When SrSmCoO4 (#107) is calculated with PBEsol, harmonic, at constant volume, the harmonic lattice specific heat at 298 K computed with the PBEsol functional is 142.1 J/(mol K). We ran PBEsol on cubic ordered Mg$_{2}$Sn$_{0.25}$Si$_{0.75}$ (No. 221) and found that its average linear thermal expansion coefficient at 300 K is 14.55 ×10⁻⁶ K⁻¹, its average Grüneisen parameter at 300 K is 1.362, its isobaric heat capacity at 300 K is 69.63 J/(mol K) and its entropy at 298.15 K is 83.34 J/(mol K). We ran PBEsol, quasi-harmonic to first order, at constant pressure, with the electrons' part, if any on elpasolite (dipotassium sodium hexafluoroaluminate) (K2NaAlF6) and found that its constant-pressure heat capacity at 300 K calculated with PBEsol is 225 J/(mol K). When tetragonal SrZnPF (No. 129) is calculated with PBEsol, the softest optical mode frequency at q = 0 (negative if unstable) is 78.82 cm-1, the average linear thermal expansion coefficient at 300 K is 15.83 ×10⁻⁶ K⁻¹, the average Grüneisen parameter at 300 K is 1.429, the isobaric heat capacity at 300 K is 93.80 J/(mol K) and the entropy at 298.15 K is 122.12 J/(mol K). When cubic YHg (No. 221) is calculated with PBEsol, the average linear thermal expansion coefficient at 300 K is 13.21 ×10⁻⁶ K⁻¹, the average Grüneisen parameter at 300 K is 1.730, the isobaric heat capacity at 300 K is 51.48 J/(mol K) and the entropy at 298.15 K is 101.28 J/(mol K). We ran PET-OMAD-S (machine-learned potential) on cubic ruthenium diselenide (RuSe$_{2}$) (No. 205) and found that its softest optical mode frequency at q = 0 (negative if unstable) is 131.4 cm-1, its average linear thermal expansion coefficient at 300 K is 8.339 ×10⁻⁶ K⁻¹, its average Grüneisen parameter at 300 K is 1.637, its isobaric heat capacity at 300 K is 69.57 J/(mol K) and its entropy at 298.15 K is 81.81 J/(mol K). In the lab, it shows a linear thermal expansion coefficient of 8.87 10⁻⁶/K (powder, 298 K, X-ray diffraction), a heat capacity of 69.87 J/(mol K) (298.15 K, adiabatic calorimetry) and a standard entropy of 80.8 J/(mol K) (298.15 K, adiabatic calorimetry). We ran PET-OMAD, quasi-harmonic to first order, at constant pressure (on a structure that the potential relaxed and DFT didn't) on CaAgPb (P-62m) and found that its molar heat capacity C$_{p}$ at 300 K using a machine-learning force field is 78.3 J/(mol K). We ran PET-OMat, quasi-harmonic to first order, at constant pressure (on a structure that the potential relaxed and DFT didn't) on shandite-type Ni$_{3}$Tl$_{2}$S$_{2}$ and found that its molar heat capacity C$_{p}$ at 300 K using a machine-learning force field is 169.4 J/(mol K).